{"formula": "PrKS2", "sg": "R-3m, No. 166", "xc": "r2SCAN+rVV10", "mean atomic volume [Å^3/atom]": 28, "experimental value": "volume 27.77 Å³/atom (302 K, diffraction)"}
{"formula": "Cu2CdGeS3Se", "sg": "Cm", "xc": "HSE06 hybrid DFT", "average distance from Cu to its 4 nearest neighbors [Å]": 2.358}
{"formula": "LaNi6Ga4", "sg": "P-6m2", "xc": "r2SCAN meta-GGA", "N(EF) [per eV per atom]": 0.62}
{"formula": "N (elemental nitrogen)", "sg": "P6_3/mmc, No. 194", "xc": "HSE06+D3", "CBM effective mass [mₑ]": 1.60}
{"formula": "Si2Se", "sg": "Cmcm, No. 63", "case": "mobile electrons", "xc": "r2SCAN+SOC", "remark": "The undoped crystal's own electrons and holes change the coefficient by 10 μV/K or more up to 10¹⁹ per cm³ at 300 K, up to 10¹⁹ at 600 K and up to 10²⁰ at 900 K, and the second set's often at heavier doping and lower temperature too. Those values hang on the gap, and on giving electrons and holes the same relaxation time. r2SCAN usually makes a gap too narrow. HSE06 gives these bands a gap of 0.50 eV", "maximum PF/τ at room temperature [×10¹⁰ W/(m K² s)]": 6.9, "maximum PF/τ at 600 K [×10¹⁰ W/(m K² s)]": 17, "maximum PF/τ at 900 K [×10¹⁰ W/(m K² s)]": 35}
{"formula": "Zr2GaSrN4", "sg": "Cmcm, No. 63", "xc": "r2SCAN meta-GGA", "reflection dip wavelength λ_dip [nm]": 660, "R at the reflectance dip [%]": 21}
{"formula": "Cu4AuHf", "sg": "F-43m, No. 216", "xc": "WC", "lowest Γ-point phonon frequency excluding acoustic modes (imaginary reported as negative) [cm^-1]": 105.1}
{"formula": "Sc3YN2", "sg": "P63/mmc", "case": "at 6 GPa", "xc": "r2SCAN meta-GGA", "electronic DOS in a window of about ±0.4 eV centered on the Fermi energy [states/eV per atom]": 0.683}
{"formula": "Ni8SiAs2", "sg": "C2/m, No. 12", "xc": "r2SCAN meta-GGA", "average Bader volume per Ni atom [Å^3]": 10.9, "average Bader volume per Si atom [Å^3]": 10.4, "average Bader volume per As atom [Å^3]": 14.1}
{"formula": "In3Pt2MgCa2", "sg": "Cm, No. 8", "xc": "r2SCAN meta-GGA", "L*": 75, "redness (a*)": 4, "colour coordinate b*": -3, "C*ab": 5}
{"formula": "hexagonal Tm(10-10) on a rock-salt LiH(100) substrate", "xc": "r2SCAN+rVV10", "remark": "this method failed a lab check: work of separation", "separation work [J/m2]": 0.67}
{"formula": "NiTb7I12", "sg": "R-3, No. 148", "xc": "HSE06 hybrid DFT", "remark": "4f moments left out", "largest sphere-integrated Tb moment magnitude [μ_B]": 0.24, "largest sphere-integrated Ni moment magnitude [μ_B]": 0.10}
{"formula": "In2ZnAg", "sg": "Amm2, No. 38", "xc": "HSE06 hybrid DFT", "remark": "doubtful: the k-mesh, or the interpolation on it, may be too coarse", "electronic DOS in a window of about ±0.2 eV centered on the Fermi energy [states/eV per atom]": 0.297, "⟨vF⟩ [10⁵ m/s]": 12.43}
{"formula": "Hg2SnS2Br2", "sg": "P21/c", "xc": "r2SCAN+rVV10", "Bader partial charge averaged over Hg sites [e]": 0.60, "Bader partial charge averaged over Sn sites [e]": 1.17, "Bader partial charge averaged over S sites [e]": -0.57, "Bader partial charge averaged over Br sites [e]": -0.61}
{"formula": "Zn2Co2La", "sg": "C2/m, No. 12", "xc": "r2SCAN meta-GGA", "per-atom electron population of the occupied Zn(3d) states": 10, "DOS-weighted average of E − EF over occupied Zn 3d states [eV]": -7.28}
{"formula": "Sc4PdAu3Ag4", "sg": "Imm2", "xc": "SevenNet-l3i5 (machine-learned potential)", "B0 [GPa]": 102}